Crystal  Symmetry  System  lab value  Functional  Remark  Calculated band-gap energy [eV]
Ni3TeO6 (nickel orthotellurate)  R3  cell and ions relaxed in r2SCAN+U  band gap 2.6 eV (single crystal, optical transmittance)  hybrid DFT (HSE06)  -  3.37
MnCo3Ni3B3  P6_3mc  -  -  DFT (r2SCAN)  -  0.00
FeRh2In  R-3m  +2% biaxial strain in the (0001) plane  -  hybrid DFT (HSE06)  not the ground state  0.00
TaMoRh6  P-6m2  -  -  hybrid DFT (HSE06)  -  0.00
CdPb4Se3Te2  Cm  at the lattice parameters of CdHg4Se3Te2  -  BEEF-vdW  -  0.58
AlGaSSe2  Cm  Cm chemical order, 71% hetero-pairs  -  HSEsol  -  2.72
NaCaTaO4  Cmcm  -  -  hybrid DFT (HSE06)  -  5.60
Mg3Al2Si3O12  Ia-3d  on the r2SCAN structure  band gap 8.7 eV (pyrope, 300 K, normal-incidence specular reflectance)  hybrid DFT (HSE06)  -  7.05
P4S6  P21/c  -  -  GW (G0W0 from r²SCAN)  -  3.61
Ti4Au3Sn2  C2/m  -  -  DFT (r2SCAN)  -  0.00
Ca4In2O  I41/amd  (001) surface, 13.7 Å film  -  hybrid DFT (HSE06)  -  0.00
B3N2P  I-4m2  at 3 GPa  -  DSH  -  2.33
NaLiPo  P4/nmm  -  -  hybrid DFT (HSE06)  -  1.95
delafossite CuGaO2  R-3m  -  band gap 2.55 eV (powder, optical absorption)  hybrid DFT (HSE06)  -  2.43
Cu2VO5  P2_1/c  -  -  r²SCAN+U+rVV10  -  0.89
SnPb6S3Te4  Cm  -  -  hybrid DFT (HSE06)  -  0.50
MgSc3O  Pmmm  -  -  hybrid DFT (HSE06)  -  0.00
C6H5N3O4  P-1  -  -  hybrid DFT (HSE06)  -  3.25
CsZn2ScS4  P-3m1  -  -  hybrid DFT (HSE06)  -  2.86
NaSr2AcO4  P2/m  -  -  hybrid DFT (HSE06)  -  4.04
K3NaSe2  Ibam  -  -  r²SCAN+rVV10  -  2.52
LiCaYF6  P3  -  -  mBEEF  doubtful: the cell isn't fully relaxed  9.06
Ga3AlN4  R3m  -  Ga3AlN4 (alloy, P63mc): band gap 3.95 eV (film, 106 nm, 300 K, spectroscopic ellipsometry)  hybrid DFT (HSE06)  -  3.44
LiCeOS  P4/nmm  -  -  hybrid DFT (HSE06)  -  2.90
MgZnPb2Br8  C2/m  -4.5% [010] uniaxial strain  -  HSE06+D3(BJ)  -  3.11
Bi2O2S  I4/mmm  -  -  hybrid DFT (HSE06)  -  1.55
(001) TaNb2W8 surface  C2/m  20.6 Å thick film  -  N12  -  0.00
AcCrO4F  C2/m  -  -  hybrid DFT (HSE06)  -  4.08
Ca2Zn5Al  Cmcm  -  -  DFT (r2SCAN)  -  0.00
Sr2LaO3  C2/m  -  -  r²SCAN+rVV10  -  0.00
SbAsTe2Se  C2/m  -  -  r²SCAN+rVV10  -  0.60
Al2InP3  P6_322  -3.6% (10-10) biaxial strain  -  DFT (LDA)  -  0.00